First-principles data

Experimentally, PbBiO2I (alloy, I4/mmm) has a band gap of 2.34 eV (optical absorption). With HSE06 with spin-orbit coupling, we obtain for PbBiO2I [I4mm] a HSE06 band gap including spin-orbit coupling of 2.05 eV, a HSE06 spin splitting at the valence band maximum of 24 meV, a HSE06 spin-splitting energy ΔE at the CBM of 422 meV, an α_R (CBM, HSE06) of 2.01 eV Å, a HSE06 single-axis weight of the spin polarisation at the bottom of the conduction band of 50 % and an overall weight of one spin axis in the CB-edge spin texture with the HSE06 hybrid functional of 50 %.

With HSE06 with spin-orbit coupling, we obtain for monoclinic AgHg₄Te₄I [Cm, No. 8] a HSE06 band gap including spin-orbit coupling of 0.59 eV, a HSE06 valence-band split-off energy of 0.575 eV, a HSE06 spin splitting at the valence band maximum of 212 meV, a HSE06 valence-band-edge Rashba constant of 1.43 eV Å, a fraction of the valence-band-edge spin texture along a single axis (HSE06) of 94 % and a HSE06 overall share of valence-band-edge spins along a single axis of 90 %.

As measured, LiMgBi (F-43m) has a band gap of 0.4 eV (antifluorite type). Calculations on half-Heusler LiMgBi with HSE06 with spin-orbit coupling yield a HSE06 band gap including spin-orbit coupling of 0.53 eV, a HSE06 valence-band split-off energy of 2.276 eV, a HSE06 spin splitting at the valence band maximum of 0.000 meV, a HSE06 spin-splitting energy ΔE at the CBM of 0.000 meV, an α_R (CBM, HSE06) of 0.00 eV Å and a HSE06 VBM valley splitting of 0.000 meV.

With HSE06 with spin-orbit coupling, we obtain for triclinic Bi₃O₃(OH)F₂ [P1, No. 1] a HSE06 band gap including spin-orbit coupling of 3.79 eV, a HSE06 spin splitting at the valence band maximum of 73 meV, a HSE06 spin-splitting energy ΔE at the CBM of 326 meV, an α_R (CBM, HSE06) of 1.32 eV Å, a HSE06 single-axis weight of the spin polarisation at the bottom of the conduction band of 85 % and an overall weight of one spin axis in the CB-edge spin texture with the HSE06 hybrid functional of 85 %.

Calculations on trigonal ZnPaSbO₆ [P312, No. 149] with HSE06 with spin-orbit coupling yield a HSE06 band gap including spin-orbit coupling of 4.34 eV, a HSE06 spin splitting at the valence band maximum of 72 meV, a HSE06 spin-splitting energy ΔE at the CBM of 74 meV, an α_R (CBM, HSE06) of 0.36 eV Å, a HSE06 single-axis weight of the spin polarisation at the bottom of the conduction band of 86 % and an overall weight of one spin axis in the CB-edge spin texture with the HSE06 hybrid functional of 70 %.

Calculations on defect chalcopyrite HgAl₂Te₄ with HSE06 with spin-orbit coupling yield a HSE06 band gap including spin-orbit coupling of 1.70 eV, a HSE06 valence-band split-off energy of 0.910 eV, a HSE06 spin splitting at the valence band maximum of 0.000 meV, a HSE06 valence-band-edge Rashba constant of 0.02 eV Å, a HSE06 spin-splitting energy ΔE at the CBM of 2 meV and an α_R (CBM, HSE06) of 0.18 eV Å.